DFT results

Formula  Symmetry  Case  experiment  Functional  Result
RuNa<sub>3</sub>Cl<sub>7</sub>  Cm, No. 8  -  -  r²SCAN+rVV10  distance to the convex hull 81 meV/atom; cohesive energy E<sub>c</sub> 3.21 eV atom⁻¹; volumetric mass density 2.34 g/cm^3
Sc2Te3  P21/m  -  -  HSE06 + spin-orbit coupling  undoped electrical conductivity over relaxation time at 300 K 4e-05 ×10¹⁸ per Ω m s; undoped electrical conductivity over relaxation time at 600 K 0.031 ×10¹⁸ per Ω m s; undoped electrical conductivity over relaxation time at 900 K 0.36 ×10¹⁸ per Ω m s
CrAlLa<sub>3</sub>S<sub>7</sub> (001)  P2<sub>1</sub>, No. 4  S-terminated, with S and La beneath, from the bulk band edges  -  r²SCAN  surface electron affinity 3.87 eV
InNiTlI<sub>6</sub>  P2<sub>1</sub>/c, No. 14  -  -  r²SCAN+U  volume per atom 46.2 A^3/atom
LaYPt2Ga2  P-3m1  -  -  r²SCAN  volume per atom 21.2 A^3/atom
SnHf<sub>2</sub>C MAX phase  -  -  Young's modulus 237 GPa  r²SCAN+D3  shear modulus of a randomly oriented polycrystal 96.9 GPa; polycrystalline Young's modulus E 240 GPa; Poisson's ratio of a randomly oriented polycrystal 0.237; second-order elastic constant C<sub>11</sub> 266 GPa; second-order elastic constant C<sub>12</sub> 67.3 GPa; second-order elastic constant C<sub>13</sub> 109 GPa
V<sub>3</sub>NbO<sub>8</sub>  Cm, No. 8  -  -  r²SCAN+U  electron effective mass 17.00 m₀
Si(001) with a ZrSi overlayer  -  -  -  r²SCAN with HSE06 band edges  n-type SBH 0.437 eV; p-type SBH 0.682 eV
sulvanite-type TaCu<sub>3</sub>S<sub>4</sub>  -  holes  -  HSE06 + spin-orbit coupling  S (600 K, doping 1e+18 cm⁻³) 690 μV/K; S (600 K, doping 1e+19 cm⁻³) 492 μV/K; S (600 K, doping 1e+20 cm⁻³) 299 μV/K; S (600 K, doping 1e+21 cm⁻³) 127 μV/K
Fe<sub>2</sub>Ge  P-62m, No. 189  -  -  r²SCAN  real permittivity ε′ at 633 nm -6.7; imaginary part of the relative permittivity at 633 nm 24
Ag<sub>2</sub>TeSe<sub>2</sub>S  Cc, No. 9  -  -  r²SCAN+rVV10  avg. Bader vol. (Ag) 20.1 Å^3; avg. Bader vol. (Te) 22.9 Å^3; avg. Bader vol. (Se) 25.7 Å^3; avg. Bader vol. (S) 23.3 Å^3
Sc3Cu2  P4/mbm  -  -  r²SCAN  bare Drude plasma energy 2.59 eV; smallest eigenvalue of the unscreened plasma frequency tensor 2.30 eV; ħω of the lowest plasmon 13.03 eV; −Re(ε)/Im(ε) at a wavelength of 633 nm 0.73; total solar absorptance of an opaque surface 39 %; fraction of daylight transmitted by a 10-nm-thick film 46 %
KTlB2Br8  R-3  -  -  r²SCAN+rVV10 shifted to the HSE06 gap  photon energy hν at the 1 per micron onset of direct absorption 5.64 eV; calculated energy difference ΔE (absorption onset minus band gap) 0.06 eV; photon energy hν at the 10 per micron onset of direct absorption 5.70 eV; α<sub>direct</sub> at λ = 589 nm 0.00 per μm; ideal solar cell efficiency η (thickness L = 0.5 μm, direct absorption) 0.0 %
NiY<sub>6</sub>Si<sub>2</sub>S<sub>14</sub>  P3, No. 143  -  -  r²SCAN  specific heat capacity at constant volume c<sub>V</sub> (T = 298 K) 0.464 J/(g K)
LiVTe3O12  P2  -  -  r²SCAN  electron effective mass 2.00 m₀
W17O47  P2/m  -  volume 13.41 Å³/atom (diffraction)  r²SCAN+U  volume per atom 13.6 A^3/atom